Au₃Ga₂Y₂ (C2/m, #12); DFT (r2SCAN); DOS at E_F 0.45 per eV per atom
Pd₄Si₄Ti₃ (Immm, #71); DFT (r2SCAN); Ti 3d partial density of states at the Fermi level per eV per Ti atom 0.63; Pd 4d partial density of states at the Fermi level per eV per Pd atom 0.15; Si 3p partial density of states at the Fermi level per eV per Si atom 0.13
Ag₂Br₂Cl₂Mg (Cmmm, #65); DFT-PBEsol; calculated density 4.730 g/cm³; nearest-neighbor distance averaged over all atoms 2.623 angstrom; unit cell dimension a 7.730 angstrom; length of lattice vector b 11.12 angstrom; lattice parameter c 3.846 angstrom; ⟨d⟩ from the Ag site to its 6 NNs 2.754 angstrom
Au2GeMoO6 (P21/m); DFT (r2SCAN); formation energy -1.29 eV per atom
LaTa2O5N (P1); DFT (r2SCAN); calculated direct gap E_g,dir with spin-orbit coupling included 2.63 eV
InAlAs₂ (110) contacted by VPt₃; DFT (r2SCAN); interfacial energy per unit area (γ_int) 0.04 J m-2
BiCa₃Pd₈ (R3m, #160); DFT (r2SCAN); unscreened Drude plasma energy 2.96 eV; smallest eigenvalue of the unscreened plasma frequency tensor 2.59 eV; lowest plasmon energy 9.19 eV; negative of the ratio of the real to the imaginary part of the permittivity at 633 nm 0.25; solar absorptance of an opaque sample 41 %; luminous transmittance T_lum for a 10 nm thin film 26 %
In₂S₃ (indium(III) sulfide) (C2/m, #12), +3% isotropic strain within the (001) plane; r²SCAN+D3(BJ); average high-frequency dielectric constant 6.995; direction-averaged n(0) 2.645; vs experiment: In2S3 (γ, P-3m1): refractive index 2.84 (300 K, Sb-doped); unstrained In2S3 (I41/amd): electronic permittivity 6.5
HfMo₄Nb (Cmmm, #65); DFT (r2SCAN); C44 84.9 GPa; C55 144 GPa; C66 87.2 GPa
Mo4Ga20Te (I4/m); DFT (r2SCAN); DOS at E_F with SOC 0.30 per eV per atom
MgS (magnesium sulfide), vacancy-mediated Mg self-diffusion, rock-salt, -2 charge state; DFT (r2SCAN) (remark: not checked against measurements); migration barrier for a nearest-neighbor hop of 3.68 Å 1.22 eV
P63/mmc Sr(10-11) on P63mc MgTe(10-10); r²SCAN+rVV10 (remark: this method failed a lab check: work of separation); work of interfacial separation 0.81 J m-2
Rb2NaZnCl5 (Cmc21); r²SCAN+rVV10; m_e*[100] 0.32 m0; electron effective mass m_e* along the c direction 0.73 m0; m_e*[010] 1.2 m0
Cs3AsS3 (R3m); PET-MAD-S 1.6+D3(BJ) (machine-learned potential); lowest Γ-point phonon frequency excluding acoustic modes (imaginary reported as negative) 45.80 1/cm
In₃Sc₃Se₈Ti (R3̄m, #166); r²SCAN+rVV10; d_NN(Ti–Se) 2.61 angstrom; d_NN(Sc–Se) 2.69 angstrom; d_NN(In–Se) 3.12 angstrom
orthorhombic SnTi₃, -4.5% isotropic strain within the (001) plane; OFR2; calculated band-gap energy 0.00 eV
Ag₂SnSr₂ (C2/c, #15); DFT (r2SCAN); 4d orbital population per Ag atom (occupied states) 9.9; centroid of the occupied Ag 4d PDOS (E_F = 0) -5.20 eV; 5s orbital population per Sn atom (occupied states) 1.7; centroid of the occupied Sn 5s PDOS (E_F = 0) -7.35 eV; 5p orbital population per Sn atom (occupied states) 4.0; centroid of the occupied Sn 5p PDOS (E_F = 0) -1.98 eV
orthorhombic perovskite scandium aluminate; DFT (r2SCAN); one-dimensional r.m.s. amplitude of vibration of scandium atoms at 0 K 0.040 angstrom; one-dimensional r.m.s. amplitude of vibration of aluminum atoms at 0 K 0.041 angstrom; one-dimensional r.m.s. amplitude of vibration of oxygen atoms at 0 K 0.050 angstrom
C12H10CuN6S2 (C2/c); r²SCAN+rVV10; hole mass along an axis tilted 14° from [101] 0.89 m0; hole mass along an axis tilted 4° from [101̄] 5.7 m0; m_h* along b 10 m0
Ba(ClO3)2·H2O (C2/c), self-trapped electron; DFT (r2SCAN); trapping energy E_trap 2.62 eV; E_c − E_t 5.55 eV; energy cost of the lattice distortion 2.93 eV; migration barrier 1.41 eV
Ag₂MgSr (R3̄m, #166); DFT (r2SCAN); mean density of states in a window of roughly ±0.2 eV centred on E_F 0.453 states/eV per atom; Fermi velocity averaged over the Fermi surface 7.756 10⁵ m/s; direction-averaged ω_p 5.886 eV; basal-plane Drude plasma energy ħω_p 6.603 eV; intraband plasma frequency ω_p (E ∥ c) 4.092 eV; directionally averaged resistivity–mean free path product 13.09 10⁻¹⁶ Ω m²
Mn₂Sb₂Sr (101̄2) surface (P3̄m1, #164), Sb-terminated, with Mn beneath; r²SCAN+rVV10; atom-projected moment m of the Mn atoms closest to the surface 4.35 μ_B
NiPS₃ (nickel phosphorus trisulfide) (C2/m, #12); HSE06+D3 (remark: D3 may have made this false); local spin moment on Ni 1.53 μ_B; vs experiment: ordered moment 1.05 μB (monoclinic layered honeycomb, for Ni, quoted from earlier experiment)
Ag₃Sn₂Sr₂ (C2/m, #12); DFT (r2SCAN); d_NN(Ag–Ag) 2.80 angstrom; d_NN(Ag–Sn) 2.92 angstrom; d_NN(Sr–Ag) 3.25 angstrom
monoclinic Cu₂S₃Si; DFT (r2SCAN); lowest Γ-point phonon frequency excluding acoustic modes (imaginary reported as negative) 70.13 1/cm
AgMgTe₃Y (P2₁/m, #11); HSE06 with spin–orbit coupling; Seebeck coefficient S of the undoped material in its most conductive direction at 600 K -663 μV K⁻¹; Seebeck coefficient S of the undoped material in its most conductive direction at 900 K -484 μV K⁻¹; intrinsic Seebeck coefficient along the second most conductive axis at 600 K -22 μV K⁻¹; intrinsic Seebeck coefficient along the second most conductive axis at 900 K -123 μV K⁻¹; intrinsic Seebeck coefficient along the least conductive principal axis at 600 K 386 μV K⁻¹; intrinsic Seebeck coefficient along the least conductive principal axis at 900 K 303 μV K⁻¹
PbI₂/ZrNBr heterobilayer; r²SCAN+rVV10 with HSE06 band edges (remark: this method failed a lab check: barrier for holes); valence band offset (ZrNBr relative to PbI₂) -0.215 eV
Ag₃As₂Cs₃ (R3̄m, #166); MACE-MPA-0 (machine-learned potential); lowest Γ-point phonon frequency excluding acoustic modes (imaginary reported as negative) 25.54 1/cm
Al₂Co₃Mg (P4/mmm, #123); DFT (r2SCAN); C11 263 GPa; C12 76.1 GPa; C13 61.6 GPa; C33 172 GPa; C44 133 GPa; C66 128 GPa
ZnCoFe4O8 (F-43m); hybrid DFT (HSE06); calculated min. direct gap 2.63 eV
Cl₁₂Cs₄Ge₃Sn (Im3̄m, #229); r²SCAN+rVV10; m_e* 0.31 m0
SrSi7P10 (P1), Li on Sr's site; r²SCAN with HSE06 band edges; ZPL energy for electron capture by the 0 charge state 0.88 eV; relaxation energy for electron capture in charge state 0 0.33 eV; average vibrational quantum for electron capture by a centre of charge 0 36 meV; classical barrier for nonradiative electron capture in the 0 charge state 0.22 eV; PL peak position for radiative electron capture by the 0 charge state 0.54 eV; free-to-bound emission linewidth at 300 K (electron capture in charge state 0) 0.33 eV